The electron affinity of chlorine (Cl) is 349 kJ/mol.

The electron affinity of niobium (Nb) is 89 kJ/mol.

The measured electron affinity of hafnium (Hf) is 17 kJ/mol.

The electron affinity of bismuth (Bi) is 91 kJ/mol.